Calculations on CdPbI4 (space group I4_1/a) (ion: Mn2+) with a hybrid's calculation of manganese's light (HSE06 ΔSCF on r²SCAN+U's structure, scaled to measurement) yield an energy of Mn²⁺'s emission of 2.17 eV.

With a hybrid's calculation of manganese's light (HSE06 ΔSCF on r²SCAN+U's structure, scaled to measurement), we obtain for K2MgMo2O8·2H2O (space group P-1) an energy of Mn²⁺'s emission of 1.647 eV.